Calculated properties

Formula & Symmetry & System & Theory & Volume [Å³ per atom] & experiment \\
\hline
Li2MgHgSb2 & P-4m2 & - & SOGGA & 23.9 & - \\
α-VIr & - & -2.4% uniaxial strain along [010] & DFT (PBEsol) & 13.3 & unstrained VIr (Cmmm): volume 13.67 Å³/atom (diffraction) \\